DFT results

wurtzite aluminum nitride (AlN) (P6<sub>3</sub>mc, hexagonal) / PET-OMAD-S (machine-learned potential) / coefficient of linear expansion at 300 K averaged over the three principal axes 3.338 ×10⁻⁶ K⁻¹ / thermodynamic Grüneisen parameter γ<sub>th</sub> at 300 K 0.794 / constant-pressure heat capacity (Cp) at 300 K 30.80 J/(mol K) / entropy S at T = 298.15 K 21.14 J/(mol K) [experiment: linear thermal expansion coefficient = 4.6 10⁻⁶/K (ceramic, 98% AlN), heat capacity = 30.4 J/(mol K), standard entropy = 20.2 J/(mol K) (298.15 K, evaluated compilation)]
rock salt hafnium carbide (HfC) / PBEsol / coefficient of linear expansion at 300 K averaged over the three principal axes 5.349 ×10⁻⁶ K⁻¹ / thermodynamic Grüneisen parameter γ<sub>th</sub> at 300 K 1.601 / constant-pressure heat capacity (Cp) at 300 K 37.90 J/(mol K) / entropy S at T = 298.15 K 38.86 J/(mol K) [experiment: linear thermal expansion coefficient = 6.59 10⁻⁶/K (298 to 885 K), heat capacity = 36.2 J/(mol K) (ceramic), standard entropy = 40.1 J/(mol K) (298 K)]
Zn<sub>3</sub>HgS<sub>4</sub> (P-43m, cubic) / PBEsol / coefficient of linear expansion at 300 K averaged over the three principal axes 6.211 ×10⁻⁶ K⁻¹ / thermodynamic Grüneisen parameter γ<sub>th</sub> at 300 K 0.752 / constant-pressure heat capacity (Cp) at 300 K 182.96 J/(mol K) / entropy S at T = 298.15 K 262.08 J/(mol K)
platinum (Pt) (Fm-3m, cubic) / PBE / coefficient of linear expansion at 300 K averaged over the three principal axes 9.564 ×10⁻⁶ K⁻¹ / thermodynamic Grüneisen parameter γ<sub>th</sub> at 300 K 2.644 / constant-pressure heat capacity (Cp) at 300 K 26.05 J/(mol K) / entropy S at T = 298.15 K 42.76 J/(mol K) [experiment: linear thermal expansion coefficient = 8.99 10⁻⁶/K (fcc, 273 to 373 K), Grüneisen parameter = 2.54 (derived from expansion, compressibility and heat capacity), heat capacity = 25.9 J/(mol K) (298.15 K, evaluated compilation), standard entropy = 41.5 J/(mol K) (298.15 K)]
half-Heusler LiCdAs (F-43m) / PET-OMAD-S (machine-learned potential) / coefficient of linear expansion at 300 K averaged over the three principal axes 19.84 ×10⁻⁶ K⁻¹ / thermodynamic Grüneisen parameter γ<sub>th</sub> at 300 K 1.524 / constant-pressure heat capacity (Cp) at 300 K 72.03 J/(mol K) / entropy S at T = 298.15 K 105.30 J/(mol K)
AlB2-type scandium diboride (ScB2) (P6/mmm, hexagonal) / PBEsol / coefficient of linear expansion at 300 K averaged over the three principal axes 5.645 ×10⁻⁶ K⁻¹ / thermodynamic Grüneisen parameter γ<sub>th</sub> at 300 K 1.240 / constant-pressure heat capacity (Cp) at 300 K 48.81 J/(mol K) / entropy S at T = 298.15 K 33.12 J/(mol K) [experiment: linear thermal expansion coefficient = 7.1 10⁻⁶/K (293 to 873 K, average over directions)]
BaSrTe<sub>2</sub> (P4/mmm, tetragonal) / PBEsol / coefficient of linear expansion at 300 K averaged over the three principal axes 15.22 ×10⁻⁶ K⁻¹ / thermodynamic Grüneisen parameter γ<sub>th</sub> at 300 K 1.477 / constant-pressure heat capacity (Cp) at 300 K 100.20 J/(mol K) / entropy S at T = 298.15 K 193.60 J/(mol K)
rock salt zirconium nitride (ZrN) (Fm-3m, cubic) / PBEsol / coefficient of linear expansion at 300 K averaged over the three principal axes 6.070 ×10⁻⁶ K⁻¹ / thermodynamic Grüneisen parameter γ<sub>th</sub> at 300 K 1.774 / constant-pressure heat capacity (Cp) at 300 K 39.86 J/(mol K) / entropy S at T = 298.15 K 37.18 J/(mol K) [experiment: linear thermal expansion coefficient = 7 10⁻⁶/K (ceramic), heat capacity = 9.65 cal/(mol K) (298.15 K, low-temperature calorimetry), standard entropy = 9.29 cal/(mol K) (298 K, S298 - S0, without zero-point entropy)]
YHg (Pm-3m, cubic) / PBEsol / coefficient of linear expansion at 300 K averaged over the three principal axes 13.11 ×10⁻⁶ K⁻¹ / thermodynamic Grüneisen parameter γ<sub>th</sub> at 300 K 1.725 / constant-pressure heat capacity (Cp) at 300 K 51.46 J/(mol K) / entropy S at T = 298.15 K 101.20 J/(mol K)
rock salt cesium fluoride (CsF) (Fm-3m, cubic) / LDA / coefficient of linear expansion at 300 K averaged over the three principal axes 25.34 ×10⁻⁶ K⁻¹ / thermodynamic Grüneisen parameter γ<sub>th</sub> at 300 K 1.605 / constant-pressure heat capacity (Cp) at 300 K 50.08 J/(mol K) / entropy S at T = 298.15 K 87.98 J/(mol K) [experiment: linear thermal expansion coefficient = 31.7 10⁻⁶/K, Grüneisen parameter = 1.49 (298.15 K, thermodynamic), heat capacity = 51.09 J/(mol K) (298 K), standard entropy = 88.28 J/(mol K) (298 K)]
c-boron arsenide (BAs), under 3 GPa / PBEsol / coefficient of linear expansion at 300 K averaged over the three principal axes 3.502 ×10⁻⁶ K⁻¹ / thermodynamic Grüneisen parameter γ<sub>th</sub> at 300 K 0.768 / constant-pressure heat capacity (Cp) at 300 K 33.86 J/(mol K) / entropy S at T = 298.15 K 31.12 J/(mol K) [experiment: BAs (F-43m) at ambient pressure: Grüneisen parameter = 0.84 (300 K, from expansion and specific heat), standard entropy = 31.5 J/(mol K) (298 K); BAs (zinc blende, F-43m) at ambient pressure: linear thermal expansion coefficient = 3.6 10⁻⁶/K (300 K, single-crystal XRD plus neutron powder diffraction); BAs (zincblende, F-43m) at ambient pressure: heat capacity = 31.4 J/(mol K) (300 K)]
In<sub>4</sub>Sb<sub>3</sub>As (P-43m, cubic) / PBEsol / coefficient of linear expansion at 300 K averaged over the three principal axes 5.349 ×10⁻⁶ K⁻¹ / thermodynamic Grüneisen parameter γ<sub>th</sub> at 300 K 0.598 / constant-pressure heat capacity (Cp) at 300 K 193.36 J/(mol K) / entropy S at T = 298.15 K 346.00 J/(mol K)